First-principles data

| Formula | Symmetry | Case | Theory | Remark | Calculated band-gap energy [eV] | expt. |
|---|---|---|---|---|---|---|
| NdVO3 | Pm-3m, #221 | - | v2-sregTM | - | 0.00 | - |
| MnV2Se2S2 | C2/m | - | HSE | - | 1.10 | - |
| TaVFe2Sb2 | Pm | - | HSE | - | 0.32 | - |
| ZnCrSiO5 | P-1, #2 | - | HSE | - | 1.64 | - |
| InGeTe3 | R-3, #148 | - | HSE | - | 1.14 | - |
| Zr3Ir2PdAl3 | P-62m | (10-10) surface, 12.3 Å film | HISS | - | 0.00 | - |
| Y(SeO3)F | P21/c, #14 | - | HSE | - | 5.81 | - |
| α-SrGeO3 | - | - | HSE | - | 5.31 | band gap 5.2 eV (optical transmission) |
| zircon-type ScPO4 | I41/amd, #141 | - | vdW-DF2 | - | 4.31 | optical gap 7.0 eV (single crystal, excitonic) |
| Ga2AlIn4P7 | Imm2, #44 | - | GGA-PBEsol | - | 1.08 | - |
| WSi2C3 (100) surface | I-4m2, #119 | 4.7 Å thin film | r²SCAN | doubtful: the gap is so narrow that the bands may be crossed or inverted | 0.03 | - |
| SiO2 | P212121, #19 | - | GW (G0W0 from r2SCAN) | - | 9.60 | SiO2 (quartz, P3121): band gap 9.0 eV (approximate) |